Task: give the experimental result for Na2CuC2O6 (P21/c, Z = 2, diffraction).
Answer: unit cell volume 255 Å³

Task: give the experimental result for TiZn2 (P63/mmc, 12 atoms per cell, diffraction).
Answer: unit cell volume 182 Å³

Q: What unit cell volume has been measured for NaDyS2 (α-NaFeO2 type, R-3m, hexagonal axes, Z = 3, X-ray diffraction)?
A: 273 Å³.

Q: What unit cell volume has been measured for Cd3P2 (Pn-3m, Z = 2, diffraction)?
A: 222 Å³.

Task: give the experimental result for CsCl (NaCl type, Fm-3m, 8 atoms per cell, 843 K, X-ray diffraction).
Answer: unit cell volume 358 Å³

Q: What unit cell volume has been measured for Rb2USi4O12 (P-1, Z = 2, 293 K, diffraction)?
A: 599 Å³.

Q: What unit cell volume has been measured for Mg2Si (CaF2 type, Fm-3m, Z = 4, 300 K)?
A: 256 Å³.

Q: What unit cell volume has been measured for YGa2Ni (Cmcm, Z = 4, diffraction)?
A: 275 Å³.

Q: What unit cell volume has been measured for MnSb4Cl2O6 (P212121, 52 atoms per cell, 293 K, diffraction)?
A: 943 Å³.

Q: What unit cell volume has been measured for InGaO3 (P63/mmc, 10 atoms per cell, database record of J. Inorg. Nucl. Chem. 30)?
A: 114 Å³.

Q: What unit cell volume has been measured for YbCuAl (hexagonal ZrNiAl type, P-62m, Z = 3, 300 K, powder XRD)?
A: 167 Å³.

Q: What unit cell volume has been measured for CuCN9H7 (C2/c, Z = 4, 293 K, diffraction)?
A: 667 Å³.